Q: What does r2SCAN+rVV10 give for vacancy-ordered double perovskite Cs2PdI6?
A: The real part of the dielectric function at 633 nm is 0.37 and the imaginary part of the relative permittivity at 633 nm is 1.8.

Task: estimate the HISS result for fluorite-type cobalt disilicide (space group Fm$\bar{3}$m).
Answer: mean density of states in a window of roughly ±0.4 eV centred on E$_F$ 0.213 states/eV per atom

Task: estimate the r2SCAN meta-GGA result for PtGeTe (space group P213).
Answer: largest thickness-shear coupling k² 0.1 %, maximum effective transverse piezoelectric stress constant of a clamped thin film 0.14 C m⁻² and energy harvesting figure of merit in the optimum orientation 0.07 GPa

Q: What does HSE06 hybrid DFT give for Sc$_2$GaAlN$_4$ (space group I$\bar{4}$) ((001) biaxial strain, ε$_∥$ = +2.4%, ε$_⊥$ = 0)?
A: The calculated minimum direct band gap is 4.168 eV.

Q: What does r2SCAN+rVV10 with HSE06 band edges give for Fe on Zn's site in ZnIn2Se2S2 (space group P1) (in the growth that favours it most)?
A: The defect formation energy E^f for a mid-gap Fermi level is 0.18 eV.

Q: What does HSE06 hybrid DFT give for RbRe$_2$O$_2$F$_9$ (space group P2/c)?
A: The calculated band-gap energy is 3.1 eV.

Q: What does HISS+SOC give for Be$_2$HgZnTe$_4$ (space group P3m1)?
A: The lowest ω$_{opt}$(Γ) (< 0 if imaginary) is 27.88 cm^-1.

Task: estimate the HSE06 hybrid DFT result for RbSr$_3$Br$_7$ (space group C2/m).
Answer: calculated band-gap energy 5.1 eV

Q: What does r2SCAN meta-GGA give for Mn$_3$Ni (space group P6$_3$/mmc)?
A: The calculated band-gap energy is 0.0 eV.

Measurements on GaAs (zincblende, F-43m) find a band gap of 1.43 eV.
Q: What does r2SCAN meta-GGA give for wurtzite gallium arsenide?
A: The calculated band-gap energy is 1.0 eV.

Task: estimate the r2SCAN meta-GGA result for MnNi$_2$Ga$_2$ (space group P$\bar{3}$m1).
Answer: per-atom electron population of the occupied Ga(4p) states 2.4 and DOS-weighted average of E − E$_F$ over occupied Ga 4p states -3.63 eV

Q: What does r2SCAN with HSE06 band edges give for an As-on-Ge antisite defect in chalcopyrite BeGeAs$_2$?
A: The full width at half maximum of the emission band at 300 K for hole capture at charge 0 is 0.20 eV.

Task: estimate the r2SCAN meta-GGA result for AuAsO$_4$ (space group C2/c).
Answer: E$_{form}$ -0.8 eV/atom

Task: estimate the PET-OMat-S (machine-learned potential) result for Cu$_2$GaAlSe$_4$ (space group Aem2).
Answer: E$_{form}$ -0.5 eV/atom

Measurements on unstrained Cu (Fm-3m) find a band gap of 0 eV (a metal, no gap).
Q: What does HSE06 hybrid DFT give for copper (space group Fm$\bar{3}$m) (+2% strain along [110], no Poisson relaxation)?
A: The calculated band-gap energy is 0.0 eV.

Task: estimate the r2SCAN meta-GGA result for LiCdAl3P4 (space group P-43m).
Answer: compression modulus 78 GPa